Computed values

Formula, Symmetry, System, Method, Remark, Result, measured
Y6NiI10, P-1, -, r2SCAN+rVV10 with independent particles and HSE06's gap, -, high-frequency dielectric constant ε∞ in the independent-particle approximation 7.48; theoretical maximum solar cell efficiency for a film 500 nm thick 24.7 %, -
CrIrLaO6, "P312, No. 149", -, r2SCAN meta-GGA, -, magnetic polarization (J = μ_0M) from r2SCAN 0.00 T, -
ordered Sc0.5In0.5N, "C2/m, No. 12", "neutral Sc vacancy defect (VSc), 32-atom supercell", DFT (PBEsol), "doubtful: the moment doesn't fit the electron count, so bands are partly filled on this k-mesh", total spin magnetic moment of the cell 1.707 μ_B; largest local spin magnetic moment μ_spin 0.201 μ_B, -
Hg4ZnS5, R3m, -0.8% biaxial strain in the (10-10) plane, PBE0+D3(BJ)-ATM, -, theoretical bandgap 1.25 eV, -
Li2ZrN2, P-3m1, +0.8% biaxial strain in the (0001) plane, DFT (PBEsol), -, B0 135 GPa, -
BiPbRh4Sc2, "P4/mmm, No. 123", -, DFT (PBEsol), -, formation energy -0.61 eV atom⁻¹, -
BiNaZn, "P4/nmm, No. 129", -, r2SCAN meta-GGA, -, volumetric mass density 6.38 g/cm3; E_coh 1.89 eV atom⁻¹; density of states at the Fermi energy 0.12 per eV per atom, -
Cu3Au-type MnNi3, -, -, DFT (PBE), -, formation energy -0.10 eV atom⁻¹, -
Na2Ti3Br8, R-3m, -, r2SCAN+rVV10, -, volumetric mass density 3.85 g/cm3; energy relative to the most stable decomposition products 35 meV/atom; E_coh 3.68 eV atom⁻¹, -
brannerite-type zinc metavanadate, -, -, r2SCAN meta-GGA, -, volumetric mass density 4.36 g/cm3; energy relative to the most stable decomposition products 4 meV/atom; E_coh 5.43 eV atom⁻¹, ZnV2O6 (C2): density 4.35 g/cm³
LiCoO2 (lithium cobalt oxide), "P-3m1, No. 164", -, r2SCAN+U, -, volumetric mass density 5.01 g/cm3; energy relative to the most stable decomposition products 46 meV/atom, "LiCoO2 (layered rhombohedral, R-3m): density 5.05 g/cm³"
α-titanium, -, -, DFT (PBEsol), -, elastic stiffness constant C33 198.2 GPa; elastic stiffness constant C44 41.46 GPa; Poisson's ratio (Voigt–Reuss–Hill average) 0.332; polycrystalline P-wave velocity 6.122 km/s; transverse wave speed cT in a polycrystalline solid 3.070 km/s; ΘD (elastic) 401.3 K, "C33 181 GPa (hcp alpha, single crystal, ultrasonic), C44 46.5 GPa (experimental value quoted from Landolt-Börnstein), Poisson's ratio 0.33 (hcp), longitudinal speed of sound 6130 m/s (293 K), transverse speed of sound 3.125 km/s (polycrystal, 295 K), Debye temperature 420 K (compiled low-temperature limit)"
AlBN2, "P-4m2, No. 115", biaxially strained by +1.5% in the (001) plane, DFT (PBEsol), -, B0 249 GPa, -
B8Ca6La6O27, "P-62m, No. 189", -, HSE06 hybrid DFT, -, theoretical bandgap 6.83 eV, -
KLiO, "P4/nmm, No. 129", -, r2SCAN+rVV10, -, V/N 12.7 A^3/atom, -
Ag2PtBr6, P-31m, -, r2SCAN with spin-orbit coupling, -, bandgap computed using r2SCAN with SOC 0.67 eV, -